Computed values

When LaAg3Ga3 in P21/m is calculated with r²SCAN, the real part ε_1 of the complex permittivity for 633 nm light is -4.5 and the imaginary part of the dielectric constant at a wavelength of 633 nm is 21.
When Au2BiSb in R-3m is calculated with r²SCAN+rVV10, the incompressibility is 93 GPa.
We ran r²SCAN on CaLaIr4Ga4 in P4/mmm and found that its magnitude of the La quadrupole coupling constant is 101 MHz and its maximum lanthanum nuclear quadrupole resonance (NQR) frequency is 21.6 MHz.
When TaSbO4 in Pnna is calculated with HSE06, the net spin moment is 0.00 μB/atom.
When YNiGe2 in Cmcm is calculated with r²SCAN, the superconducting pairing gap is 0.18 meV, the superconducting gap spread is 89 %, the London length λ_L is 53 nm, the coherence length ξ is 450 nm, the renormalized Sommerfeld coefficient γ_0(1 + λ_ep) is 6.1 mJ/(K² mol of formula units) and the N(E_F) for both spins is 0.43 per eV per atom.
When LaAu3Ge in Cm is calculated with r²SCAN, the La-5d N(E_F) per eV per La atom is 0.83, the La-4f N(E_F) per eV per La atom is 0.096, the Au-5d N(E_F) per eV per Au atom is 0.077, the Ge-4s N(E_F) per eV per Ge atom is 0.050 and the Ge-4p N(E_F) per eV per Ge atom is 0.35.
When ZrTaIr2 in Amm2 is calculated with r²SCAN, the resistivity × MFP, worst axis is 25.6 ×10⁻¹⁶ Ω m².
We ran HSE06 on paratellurite (tellurium dioxide) and found that its electronic dielectric constant is 4.72, its refractive index (RI) is 2.17, its double refraction is 0.129, its reflectance in the transparent region below the gap is 0.137 and its α_e is 5.98 Å³ per formula unit. As measured, TeO2 (P41212) has an electronic permittivity of 5.38 (alpha, tetragonal paratellurite, single crystal, along c, 300 K, FT-IR reflectance), a refractive index of 2.26 (at 633 nm) and a size of the birefringence of 0.16 (paratellurite, single crystal, at 589 nm).
We ran r²SCAN+rVV10 on C14H10F4N2O4 in P-1 and found that its E_form is -0.50 eV atom⁻¹.
We ran AM05 on GdScS3 in Pnma and found that its atomic volume is 20.9 Å3/atom. Experimentally, GdScS3 (Pnma) has a volume of 21.24 Å³/atom (diffraction).
When ZrIr2Ni in P4/mmm is calculated with LDA, the lowest Γ-point phonon frequency excluding acoustic modes (imaginary reported as negative) is 143.2 cm⁻¹.
When La3CO2 in Fddd is calculated with r²SCAN, the principal component of the electric field gradient at the carbon site is 0.10 ×10²¹ V/m² and the EFG asymmetry parameter η at the C site is 0.33.